DFT results

orthorhombic C1 N2 Ru3 [Amm2] by DFT-r2SCAN -> lowest zone-center optical phonon frequency (negative if imaginary) -115.6 cm^-1
monoclinic Cd2 Pb4 S3 Se3 [C2/m] by DFT-PBEsol -> lowest zone-center optical phonon frequency (negative if imaginary) -34.68 cm^-1
Hg2Zn2Se3Te [Cm], +2.4% biaxial strain in the (001) plane, other dimensions held by DFT-r2SCAN -> lowest zone-center optical phonon frequency (negative if imaginary) 23.71 cm^-1
rhombohedral C1 Ga1 O1 Y1 [R3̄m], on the lattice of ScGaCO by SevenNet-l3i5+D3(BJ) (machine-learned potential) -> lowest zone-center optical phonon frequency (negative if imaginary) 80.39 cm^-1
rhombohedral La1 Mg2 Nb1 O6 [R3] by DFT-PBEsol -> lowest zone-center optical phonon frequency (negative if imaginary) 112.6 cm^-1, relative permittivity εr (electronic contribution, averaged over directions) 4.568, zero-frequency electronic refractive index (directional average) 2.137, birefringence Δn (ne − no) -0.090
cubic Cd1 Ni4 Sc1 [F4̄3m], -2% uniaxial strain along [001] by MACE-MPA-0 (machine-learned potential) -> lowest zone-center optical phonon frequency (negative if imaginary) 112.6 cm^-1
monoclinic Hf1 Mg2 O1 S3 [Cm] by DFT-PBEsol -> lowest zone-center optical phonon frequency (negative if imaginary) 86.09 cm^-1, relative permittivity εr (electronic contribution, averaged over directions) 5.092, zero-frequency electronic refractive index (directional average) 2.256
rhombohedral diantimony tritelluride [R3̄m], +3.6% shear strain between [1-100] and [11-20] by DFT (LDA) -> lowest zone-center optical phonon frequency (negative if imaginary) 50.02 cm^-1
ZnO [R3m] by DFT-r2SCAN -> lowest zone-center optical phonon frequency (negative if imaginary) 79.30 cm^-1, mean phonon thermal conductivity κph at a temperature of 300 K 42.04 W m⁻¹ K⁻¹, lattice contribution to the thermal conductivity normal to the c axis at room temperature 41.90 W m⁻¹ K⁻¹, lattice contribution to the c-axis thermal conductivity at room temperature 42.33 W m⁻¹ K⁻¹, average lattice thermal conductivity of the isotopically pure crystal at room temperature 46.70 W m⁻¹ K⁻¹; vs lab value: ZnO (P63mc): thermal conductivity = 60 W/(m K) (300 K), thermal conductivity = 54 W/(m K) (single crystal, along c, 300 K); ZnO (wurtzite, P63mc): thermal conductivity = 60 W/(m K) (in the basal plane)
TiPt5 [Cmmm], on the lattice of TiRu5 by DFT-HSE06 -> lowest zone-center optical phonon frequency (negative if imaginary) 106.7 cm^-1
cubic Cu1 Ga1 Rh2 [Fm3̄m] by PET-MAD-S 1.6 (machine-learned potential) -> lowest zone-center optical phonon frequency (negative if imaginary) 172.3 cm^-1
orthorhombic Ag1 Ca2 Rh2 [Immm] by PET-OMAD-S (machine-learned potential) -> lowest zone-center optical phonon frequency (negative if imaginary) 78.30 cm^-1
LiCu3TiS4 [P-43m] by DFT-PBEsol -> lowest zone-center optical phonon frequency (negative if imaginary) 84.34 cm^-1, relative permittivity εr (electronic contribution, averaged over directions) 7.061, zero-frequency electronic refractive index (directional average) 2.657, birefringence Δn (ne − no) 0.000
4H-stannic sulfide, +1.5% shear strain between [1-100] and [11-20] by r2SCAN+D3(BJ) -> lowest zone-center optical phonon frequency (negative if imaginary) 25.97 cm^-1
rhombohedral S1 Sc2 Se1 [R3̄m] by PET-OMat-S (machine-learned potential) -> lowest zone-center optical phonon frequency (negative if imaginary) 156.2 cm^-1
black P [Cmce], -2.25% uniaxial strain along [100], other dimensions held by rVV10 -> lowest zone-center optical phonon frequency (negative if imaginary) 125.4 cm^-1
tetragonal Cl4 Cs1 Ge1 Rb1 [I4mm], +2% uniaxial strain along [110], other dimensions held by PET-MAD-S 1.6 (machine-learned potential) -> lowest zone-center optical phonon frequency (negative if imaginary) -122.4 cm^-1
cubic Au3 Zn1 [Pm3̄m] by DFT-r2SCAN -> lowest zone-center optical phonon frequency (negative if imaginary) 60.12 cm^-1
Cu2STe [R3m] by PET-OMAD-S (machine-learned potential) -> lowest zone-center optical phonon frequency (negative if imaginary) 44.42 cm^-1
CdSbO2Cl [P21/m] by r2SCAN+D4 -> lowest zone-center optical phonon frequency (negative if imaginary) 76.10 cm^-1, relative permittivity εr (electronic contribution, averaged over directions) 4.315, zero-frequency electronic refractive index (directional average) 2.077
CdTiSeO6 [P312] by DFT-PBEsol -> lowest zone-center optical phonon frequency (negative if imaginary) 58.91 cm^-1, relative permittivity εr (electronic contribution, averaged over directions) 5.212, zero-frequency electronic refractive index (directional average) 2.283
Sn2TeSe6 [C2/m] by DFT (LDA) -> lowest zone-center optical phonon frequency (negative if imaginary) 46.31 cm^-1
Bi2Ga2STe5 [R3m] by r2SCAN+rVV10 -> lowest zone-center optical phonon frequency (negative if imaginary) -39.49 cm^-1
ZrPtNi4 [F-43m], at 2.5 GPa by PET-OMat-S (machine-learned potential) -> lowest zone-center optical phonon frequency (negative if imaginary) 119.4 cm^-1